AgMg2InSe4 (space group Cm); HSE06+SOC; thermopower S (undoped, T = 600 K) -613 μV K⁻¹; thermopower S (undoped, T = 900 K) -417 μV K⁻¹
Ge in place of Si at the interface of CoSi2(001) on Si(001), sevenfold, 1.69×10¹⁴ per cm²; DFT-r2SCAN (remark: the contact is strongly strained; an idealized interface; this method failed its lab check); interfacial segregation energy (Si bulk reference) -0.02 eV; segregation energy from bulk CoSi2 -0.69 eV; partitioning energy (bulk CoSi2 minus bulk Si) 0.66 eV
C18H17NO2S (space group P21); r²SCAN+rVV10; number of 2p electrons per nitrogen atom in filled states 3.5; barycentre of the filled part of the N 2p band referenced to the valence band edge Ev -6.61 eV; number of 3p electrons per sulfur atom in filled states 4.0; barycentre of the filled part of the S 3p band referenced to the valence band edge Ev -2.91 eV
Hf5Cd (space group P4/mmm), uniaxial strain ∥ [100]: +2%, transverse dimensions constant; SevenNet-l3i5 (machine-learned potential); softest optical mode frequency at q = 0 (negative if unstable) 37.91 cm⁻¹
C28H32MnN10O8 (space group P-1); r²SCAN+rVV10; separation of the two highest valence bands in the VBM spin channel 0.26 eV; depth of the opposite-spin valence-band top below the VBM 1.80 eV
Cu4Zn3 (space group R-3), Al dopant on a Zn site (AlZn), site fraction 1/12; HISS; density of states within about 0.4 eV of the Fermi energy 0.207 states/eV per atom
Y2ZnO4 (space group C2/m), free carriers (electrons); HSE06+SOC; S (900 K, doping 1e+18 cm⁻³) -560 μV K⁻¹; S (900 K, doping 1e+19 cm⁻³) -363 μV K⁻¹; S (900 K, doping 1e+20 cm⁻³) -177 μV K⁻¹
SnH4 (space group C2/c); rev-vdW-DF2; lattice parameter a 8.885 angstrom; b lattice parameter 4.533 angstrom; lattice parameter c 8.796 angstrom; volumetric mass density 2.651 g/cm³; average nearest-neighbor distance 1.720 angstrom; lattice angle β of the conventional cell 119.8 °; vs experimental value: a = 8.874, b = 4.547, c = 8.757 Å (5 K, neutron powder diffraction, on the paper's own axes)